{"compound": "AmO2 (americium dioxide)", "space_group": "I41/amd", "method": "SCAN+rVV10", "remark": "doubtful: it includes the strain energy of another functional's geometry", "formation energy [eV per atom]": -3.05, "experiment": "AmO2 (Fm-3m): formation enthalpy = -932.3 kJ/mol (298 K, solution calorimetry)"}
{"compound": "Cu2GeO5", "space_group": "Pm", "method": "r²SCAN", "formation energy [eV per atom]": -1.03}
{"compound": "CsYZnTe2Se", "space_group": "Cmcm", "method": "r²SCAN+rVV10", "formation energy [eV per atom]": -1.43}
{"compound": "C3H12B5NO10", "space_group": "P-1", "method": "r²SCAN+rVV10", "formation energy [eV per atom]": -1.36}
{"compound": "sodium gallium telluride (NaGaTe2)", "space_group": "I4/mcm", "method": "r²SCAN", "formation energy [eV per atom]": -0.72}
{"compound": "zirconium hafnium tantalum silicide (ZrHf2TaSi4)", "space_group": "Pmmm", "method": "r²SCAN+rVV10", "remark": "doubtful: it includes the strain energy of another functional's geometry", "formation energy [eV per atom]": -0.42}
{"compound": "Ti5Zn2C3", "space_group": "R-3m", "method": "r²SCAN", "formation energy [eV per atom]": -0.71}
{"compound": "plutonium indium silicide (Pu2InSi)", "space_group": "P4/mmm", "method": "BEEF-vdW", "remark": "not the ground state", "formation energy [eV per atom]": -0.34}